In the laboratory, Sb2O3 (senarmontite, Fd-3m, Z = 16) shows a volume of the conventional unit cell of 1382 Å³.
According to lab measurements, Ba2Cr7O14 (R-3m, hexagonal axes, 69 atoms per cell, diffraction) has a volume of the conventional unit cell of 768.3 Å³.
In the laboratory, CoO(OH) (heterogenite, R-3m, hexagonal axes, Z = 3) shows a volume of the conventional unit cell of 92.3 Å³.
According to lab measurements, NaBH3C6F5 (P21, Z = 2, 173 K, diffraction) has a volume of the conventional unit cell of 376.5 Å³.
According to lab measurements, HoNiB4 (I4/mmm, Z = 8, 298 K) has a volume of the conventional unit cell of 479.1 Å³.
According to lab measurements, NaWO3 (E2_1 (perovskite type), Pm-3m, Z = 1) has a volume of the conventional unit cell of 56.62 Å³.
According to lab measurements, WSe2 (2H hexagonal, P63/mmc, 6 atoms per cell, powder, 300 K, synchrotron XRD) has a volume of the conventional unit cell of 121.5 Å³.
According to lab measurements, ScPO4 (I41/amd, 24 atoms per cell, powder X-ray diffraction) has a volume of the conventional unit cell of 250.2 Å³.
According to lab measurements, Ba (bcc, Im-3m, 2 atoms per cell, 298 K) has a volume of the conventional unit cell of 126.5 Å³.
In the laboratory, Pt3Tl2 (hexagonal Pt3Tl2 type, P63/mmc, 20 atoms per cell, 300 K, time-of-flight neutron powder diffraction) shows a volume of the conventional unit cell of 381 Å³.
According to lab measurements, PrZn11 (BaCd11 type, I41/amd, Z = 4, X-ray powder diffraction) has a volume of the conventional unit cell of 776.9 Å³.
According to lab measurements, La3Re2O10 (C2/m, 30 atoms per cell, diffraction) has a volume of the conventional unit cell of 399.3 Å³.